KLaS2 in R-3m
functional: DFT-PBEsol
lowest Γ-point phonon frequency excluding acoustic modes (imaginary reported as negative): 95.09 1/cm
mean coefficient of linear thermal expansion at T = 300 K: 15.77 ×10⁻⁶ K⁻¹
Grüneisen coefficient at a temperature of 300 K: 1.345
isobaric heat capacity at 300 K: 96.56 J/(mol K)
S_298.15: 140.40 J/(mol K)

GaAl2P2As in I-4m2
functional: DFT-PBEsol
lowest Γ-point phonon frequency excluding acoustic modes (imaginary reported as negative): 90.62 1/cm
mean clamped-ion dielectric constant: 9.565
mean coefficient of linear thermal expansion at T = 300 K: 3.896 ×10⁻⁶ K⁻¹
Grüneisen coefficient at a temperature of 300 K: 0.558
isobaric heat capacity at 300 K: 129.42 J/(mol K)
S_298.15: 150.84 J/(mol K)

marcasite-type ruthenium diphosphide (RuP2) in Pnnm
functional: DFT (LDA)
lowest Γ-point phonon frequency excluding acoustic modes (imaginary reported as negative): 194.0 1/cm
mean coefficient of linear thermal expansion at T = 300 K: 4.597 ×10⁻⁶ K⁻¹
Grüneisen coefficient at a temperature of 300 K: 1.212
isobaric heat capacity at 300 K: 61.83 J/(mol K)
S_298.15: 56.55 J/(mol K)

pyrite-type RuS2 in Pa-3
functional: DFT-PBEsol
lowest Γ-point phonon frequency excluding acoustic modes (imaginary reported as negative): 178.7 1/cm
mean coefficient of linear thermal expansion at T = 300 K: 5.953 ×10⁻⁶ K⁻¹
Grüneisen coefficient at a temperature of 300 K: 1.496
isobaric heat capacity at 300 K: 62.19 J/(mol K)
S_298.15: 55.77 J/(mol K)
experiment: heat capacity 60.81 J/(mol K) (powder, 298.15 K, adiabatic calorimetry), standard entropy 48 J/(mol K) (cubic, 298 K)

ordered Sc0.5Al0.5N in R-3m
functional: PET-OMAD-S (machine-learned potential)
lowest Γ-point phonon frequency excluding acoustic modes (imaginary reported as negative): 211.9 1/cm
mean coefficient of linear thermal expansion at T = 300 K: 7.660 ×10⁻⁶ K⁻¹
linear thermal expansion coefficient perpendicular to the c axis at 300 K: 7.855 ×10⁻⁶ K⁻¹
c-axis coefficient of thermal expansion (CTE) at 300 K: 7.271 ×10⁻⁶ K⁻¹
Grüneisen coefficient at a temperature of 300 K: 1.692
isobaric heat capacity at 300 K: 36.32 J/(mol K)

wurtzite indium(III) nitride (InN)
functional: PET-OMAD-S (machine-learned potential)
lowest Γ-point phonon frequency excluding acoustic modes (imaginary reported as negative): 80.55 1/cm
mean coefficient of linear thermal expansion at T = 300 K: 5.164 ×10⁻⁶ K⁻¹
linear thermal expansion coefficient perpendicular to the c axis at 300 K: 2.967 ×10⁻⁶ K⁻¹
c-axis coefficient of thermal expansion (CTE) at 300 K: 9.556 ×10⁻⁶ K⁻¹
Grüneisen coefficient at a temperature of 300 K: 0.952
isobaric heat capacity at 300 K: 39.54 J/(mol K)
experiment: linear thermal expansion coefficient 3.8 10⁻⁶/K (wurtzite, 298 K), linear thermal expansion coefficient 3.8 10⁻⁶/K (in the basal plane, 295 K), linear thermal expansion coefficient 3 10⁻⁶/K (along c), heat capacity 41.74 J/(mol K) (wurtzite, 300 K, calorimetry)

Ge2Si in I41/amd
functional: PET-OMAD-S (machine-learned potential)
lowest Γ-point phonon frequency excluding acoustic modes (imaginary reported as negative): 81.10 1/cm
mean coefficient of linear thermal expansion at T = 300 K: 4.368 ×10⁻⁶ K⁻¹
Grüneisen coefficient at a temperature of 300 K: 0.553
isobaric heat capacity at 300 K: 66.66 J/(mol K)
S_298.15: 85.17 J/(mol K)

GaScY2N4 in R-3m
functional: PET-OMAD-S (machine-learned potential)
lowest Γ-point phonon frequency excluding acoustic modes (imaginary reported as negative): 75.36 1/cm
mean coefficient of linear thermal expansion at T = 300 K: 11.39 ×10⁻⁶ K⁻¹
linear thermal expansion coefficient perpendicular to the c axis at 300 K: 11.31 ×10⁻⁶ K⁻¹
c-axis coefficient of thermal expansion (CTE) at 300 K: 11.56 ×10⁻⁶ K⁻¹
Grüneisen coefficient at a temperature of 300 K: 2.239
isobaric heat capacity at 300 K: 165.44 J/(mol K)

polar lithium osmate (LiOsO3)
functional: PET-OMAD-S (machine-learned potential)
lowest Γ-point phonon frequency excluding acoustic modes (imaginary reported as negative): 161.6 1/cm
mean coefficient of linear thermal expansion at T = 300 K: 7.731 ×10⁻⁶ K⁻¹
Grüneisen coefficient at a temperature of 300 K: 1.093
isobaric heat capacity at 300 K: 97.25 J/(mol K)
S_298.15: 92.45 J/(mol K)

ThCr2Si2-type Co2ScSi2
functional: DFT-PBEsol
lowest Γ-point phonon frequency excluding acoustic modes (imaginary reported as negative): 196.9 1/cm
mean coefficient of linear thermal expansion at T = 300 K: 7.947 ×10⁻⁶ K⁻¹
Grüneisen coefficient at a temperature of 300 K: 1.517
isobaric heat capacity at 300 K: 108.70 J/(mol K)
S_298.15: 111.25 J/(mol K)

O3-RhNaO2 in R-3m
functional: PET-OMAD-S (machine-learned potential)
lowest Γ-point phonon frequency excluding acoustic modes (imaginary reported as negative): 172.6 1/cm
mean coefficient of linear thermal expansion at T = 300 K: 14.96 ×10⁻⁶ K⁻¹
Grüneisen coefficient at a temperature of 300 K: 1.745
isobaric heat capacity at 300 K: 80.20 J/(mol K)
S_298.15: 72.32 J/(mol K)

potassium tetrabromoplatinate (K2PtBr4) in P4/mmm
functional: DFT-PBEsol
lowest Γ-point phonon frequency excluding acoustic modes (imaginary reported as negative): 47.73 1/cm
mean coefficient of linear thermal expansion at T = 300 K: 46.70 ×10⁻⁶ K⁻¹
linear thermal expansion coefficient perpendicular to the c axis at 300 K: 31.15 ×10⁻⁶ K⁻¹
c-axis coefficient of thermal expansion (CTE) at 300 K: 77.82 ×10⁻⁶ K⁻¹
Grüneisen coefficient at a temperature of 300 K: 1.403
isobaric heat capacity at 300 K: 179.76 J/(mol K)

ordered AlP0.5Sb0.5 in P-4m2
functional: DFT-PBEsol
lowest Γ-point phonon frequency excluding acoustic modes (imaginary reported as negative): 90.64 1/cm
mean coefficient of linear thermal expansion at T = 300 K: 3.415 ×10⁻⁶ K⁻¹
Grüneisen coefficient at a temperature of 300 K: 0.465
isobaric heat capacity at 300 K: 43.86 J/(mol K)
S_298.15: 55.18 J/(mol K)

C15 BiAu2, at 4 GPa
functional: PET-OMAD-S (machine-learned potential)
lowest Γ-point phonon frequency excluding acoustic modes (imaginary reported as negative): 16.42 1/cm
mean coefficient of linear thermal expansion at T = 300 K: 10.27 ×10⁻⁶ K⁻¹
Grüneisen coefficient at a temperature of 300 K: 2.164
isobaric heat capacity at 300 K: 75.21 J/(mol K)
S_298.15: 161.28 J/(mol K)

BaSi in Cmcm
functional: DFT-PBEsol
lowest Γ-point phonon frequency excluding acoustic modes (imaginary reported as negative): 74.27 1/cm
mean coefficient of linear thermal expansion at T = 300 K: 12.17 ×10⁻⁶ K⁻¹
Grüneisen coefficient at a temperature of 300 K: 1.004
isobaric heat capacity at 300 K: 48.28 J/(mol K)
S_298.15: 77.46 J/(mol K)

Al2InP2Sb in P3m1
functional: PET-OMAD-S (machine-learned potential)
lowest Γ-point phonon frequency excluding acoustic modes (imaginary reported as negative): 58.66 1/cm
mean coefficient of linear thermal expansion at T = 300 K: 4.313 ×10⁻⁶ K⁻¹
Grüneisen coefficient at a temperature of 300 K: 0.546
isobaric heat capacity at 300 K: 133.62 J/(mol K)
S_298.15: 176.28 J/(mol K)

GeSi2 in P3m1
functional: PET-OMAD-S (machine-learned potential)
lowest Γ-point phonon frequency excluding acoustic modes (imaginary reported as negative): 69.26 1/cm
mean coefficient of linear thermal expansion at T = 300 K: 3.002 ×10⁻⁶ K⁻¹
linear thermal expansion coefficient perpendicular to the c axis at 300 K: 2.780 ×10⁻⁶ K⁻¹
c-axis coefficient of thermal expansion (CTE) at 300 K: 3.446 ×10⁻⁶ K⁻¹
Grüneisen coefficient at a temperature of 300 K: 0.430
isobaric heat capacity at 300 K: 63.45 J/(mol K)

gamma-titanium aluminide (TiAl), at 8 GPa
functional: PET-OMAD-S (machine-learned potential)
lowest Γ-point phonon frequency excluding acoustic modes (imaginary reported as negative): 293.1 1/cm
mean coefficient of linear thermal expansion at T = 300 K: 8.493 ×10⁻⁶ K⁻¹
Grüneisen coefficient at a temperature of 300 K: 1.416
isobaric heat capacity at 300 K: 43.98 J/(mol K)
S_298.15: 44.06 J/(mol K)
experiment: TiAl (δ) at ambient pressure: standard entropy 52.3 J/(mol K) (298 K); TiAl (γ, P4/mmm) at ambient pressure: linear thermal expansion coefficient 11 10⁻⁶/K (polycrystal, 300 K)

Bi2Mg2Ca in P-3m1
functional: PET-OMAD-S (machine-learned potential)
lowest Γ-point phonon frequency excluding acoustic modes (imaginary reported as negative): 57.94 1/cm
mean coefficient of linear thermal expansion at T = 300 K: 18.40 ×10⁻⁶ K⁻¹
linear thermal expansion coefficient perpendicular to the c axis at 300 K: 14.06 ×10⁻⁶ K⁻¹
c-axis coefficient of thermal expansion (CTE) at 300 K: 27.07 ×10⁻⁶ K⁻¹
Grüneisen coefficient at a temperature of 300 K: 1.458
isobaric heat capacity at 300 K: 122.45 J/(mol K)

scheelite-type barium molybdate (BaMoO4) in I41/a
functional: DFT-PBEsol
lowest Γ-point phonon frequency excluding acoustic modes (imaginary reported as negative): 74.27 1/cm
mean coefficient of linear thermal expansion at T = 300 K: 12.44 ×10⁻⁶ K⁻¹
Grüneisen coefficient at a temperature of 300 K: 1.193
isobaric heat capacity at 300 K: 118.20 J/(mol K)
S_298.15: 151.02 J/(mol K)
experiment: linear thermal expansion coefficient 8.53 10⁻⁶/K (powder, 298 to 1273 K, high-temperature X-ray diffraction), heat capacity 118.4 J/(mol K) (298.15 K, low-temperature calorimetry), standard entropy 149 J/(mol K) (tetragonal)

L12 PbPt3
functional: DFT (LDA)
lowest Γ-point phonon frequency excluding acoustic modes (imaginary reported as negative): 86.22 1/cm
mean coefficient of linear thermal expansion at T = 300 K: 11.73 ×10⁻⁶ K⁻¹
Grüneisen coefficient at a temperature of 300 K: 3.168
isobaric heat capacity at 300 K: 101.80 J/(mol K)
S_298.15: 184.52 J/(mol K)

marcasite-type iron diselenide (FeSe2) in Pnnm
functional: PET-OMAD-S (machine-learned potential)
lowest Γ-point phonon frequency excluding acoustic modes (imaginary reported as negative): 140.6 1/cm
mean coefficient of linear thermal expansion at T = 300 K: 9.140 ×10⁻⁶ K⁻¹
Grüneisen coefficient at a temperature of 300 K: 1.457
isobaric heat capacity at 300 K: 69.03 J/(mol K)
S_298.15: 80.07 J/(mol K)
experiment: heat capacity 72.9 J/(mol K) (298.15 K, quoted from a thermodynamic data assessment), standard entropy 86.82 J/(mol K) (298 K)

AgCuAl2 in P-6m2
functional: DFT-PBEsol
lowest Γ-point phonon frequency excluding acoustic modes (imaginary reported as negative): 72.63 1/cm
mean coefficient of linear thermal expansion at T = 300 K: 18.07 ×10⁻⁶ K⁻¹
linear thermal expansion coefficient perpendicular to the c axis at 300 K: 22.27 ×10⁻⁶ K⁻¹
c-axis coefficient of thermal expansion (CTE) at 300 K: 9.672 ×10⁻⁶ K⁻¹
Grüneisen coefficient at a temperature of 300 K: 2.338
isobaric heat capacity at 300 K: 97.20 J/(mol K)

ilmenite-type magnesium metagermanate (MgGeO3) in R-3
functional: DFT-PBEsol
lowest Γ-point phonon frequency excluding acoustic modes (imaginary reported as negative): 197.3 1/cm
mean coefficient of linear thermal expansion at T = 300 K: 7.489 ×10⁻⁶ K⁻¹
linear thermal expansion coefficient perpendicular to the c axis at 300 K: 6.679 ×10⁻⁶ K⁻¹
c-axis coefficient of thermal expansion (CTE) at 300 K: 9.108 ×10⁻⁶ K⁻¹
Grüneisen coefficient at a temperature of 300 K: 1.300
isobaric heat capacity at 300 K: 90.30 J/(mol K)
experiment: linear thermal expansion coefficient 7.77 10⁻⁶/K (333 K, X-ray powder diffraction), linear thermal expansion coefficient 6.84 10⁻⁶/K (in the basal plane, 315 K, X-ray powder diffraction)

ordered Mo0.5W0.5C in P-3m1
functional: DFT-PBEsol
lowest Γ-point phonon frequency excluding acoustic modes (imaginary reported as negative): 193.9 1/cm
mean coefficient of linear thermal expansion at T = 300 K: 4.798 ×10⁻⁶ K⁻¹
linear thermal expansion coefficient perpendicular to the c axis at 300 K: 5.865 ×10⁻⁶ K⁻¹
c-axis coefficient of thermal expansion (CTE) at 300 K: 2.666 ×10⁻⁶ K⁻¹
Grüneisen coefficient at a temperature of 300 K: 1.825
isobaric heat capacity at 300 K: 37.46 J/(mol K)

niobium monocarbide (NbC) in P63/mmc
functional: PET-OMAD-S (machine-learned potential)
lowest Γ-point phonon frequency excluding acoustic modes (imaginary reported as negative): 166.3 1/cm
mean coefficient of linear thermal expansion at T = 300 K: 5.404 ×10⁻⁶ K⁻¹
linear thermal expansion coefficient perpendicular to the c axis at 300 K: 6.584 ×10⁻⁶ K⁻¹
c-axis coefficient of thermal expansion (CTE) at 300 K: 3.045 ×10⁻⁶ K⁻¹
Grüneisen coefficient at a temperature of 300 K: 1.662
isobaric heat capacity at 300 K: 36.90 J/(mol K)
experiment: NbC (Fm-3m): heat capacity 8.92 cal/(mol K) (298 K); NbC (NaCl type, Fm-3m): linear thermal expansion coefficient 7.02 10⁻⁶/K (273 to 1273 K); NbC (face-centred cubic, Fm-3m): linear thermal expansion coefficient 6.5 10⁻⁶/K (293 to 1273 K)

ordered Si0.5Sn0.5 in R-3m
functional: DFT-PBEsol
lowest Γ-point phonon frequency excluding acoustic modes (imaginary reported as negative): 51.43 1/cm
mean coefficient of linear thermal expansion at T = 300 K: 0.466 ×10⁻⁶ K⁻¹
Grüneisen coefficient at a temperature of 300 K: 0.051
isobaric heat capacity at 300 K: 22.98 J/(mol K)
S_298.15: 33.44 J/(mol K)

VTi2C3 in I4/mmm
functional: DFT-PBEsol
lowest Γ-point phonon frequency excluding acoustic modes (imaginary reported as negative): 259.0 1/cm
mean coefficient of linear thermal expansion at T = 300 K: 6.500 ×10⁻⁶ K⁻¹
Grüneisen coefficient at a temperature of 300 K: 1.830
isobaric heat capacity at 300 K: 105.18 J/(mol K)
S_298.15: 81.24 J/(mol K)

half-Heusler LuNiSb in F-43m
functional: DFT-PBEsol
lowest Γ-point phonon frequency excluding acoustic modes (imaginary reported as negative): 161.1 1/cm
mean coefficient of linear thermal expansion at T = 300 K: 10.27 ×10⁻⁶ K⁻¹
Grüneisen coefficient at a temperature of 300 K: 1.646
isobaric heat capacity at 300 K: 72.69 J/(mol K)
S_298.15: 107.07 J/(mol K)

HgK4P2 in R-3m
functional: PET-OMAD-S (machine-learned potential)
lowest Γ-point phonon frequency excluding acoustic modes (imaginary reported as negative): 48.93 1/cm
mean coefficient of linear thermal expansion at T = 300 K: 30.77 ×10⁻⁶ K⁻¹
linear thermal expansion coefficient perpendicular to the c axis at 300 K: 41.97 ×10⁻⁶ K⁻¹
c-axis coefficient of thermal expansion (CTE) at 300 K: 8.386 ×10⁻⁶ K⁻¹
Grüneisen coefficient at a temperature of 300 K: 1.383
isobaric heat capacity at 300 K: 174.86 J/(mol K)

indium(I) chloride (InCl) in Cmcm
functional: PET-OMAD-S (machine-learned potential)
lowest Γ-point phonon frequency excluding acoustic modes (imaginary reported as negative): 26.29 1/cm
mean coefficient of linear thermal expansion at T = 300 K: 43.37 ×10⁻⁶ K⁻¹
Grüneisen coefficient at a temperature of 300 K: 1.869
isobaric heat capacity at 300 K: 52.74 J/(mol K)
S_298.15: 104.78 J/(mol K)
experiment: InCl (P213): heat capacity 51.5 J/(mol K) (298 K), standard entropy 22.7 cal/(mol K) (298 K)

KLaO2 in R-3m
functional: DFT-PBEsol
lowest Γ-point phonon frequency excluding acoustic modes (imaginary reported as negative): 88.81 1/cm
mean coefficient of linear thermal expansion at T = 300 K: 14.22 ×10⁻⁶ K⁻¹
linear thermal expansion coefficient perpendicular to the c axis at 300 K: 9.316 ×10⁻⁶ K⁻¹
c-axis coefficient of thermal expansion (CTE) at 300 K: 24.04 ×10⁻⁶ K⁻¹
Grüneisen coefficient at a temperature of 300 K: 1.409
isobaric heat capacity at 300 K: 91.56 J/(mol K)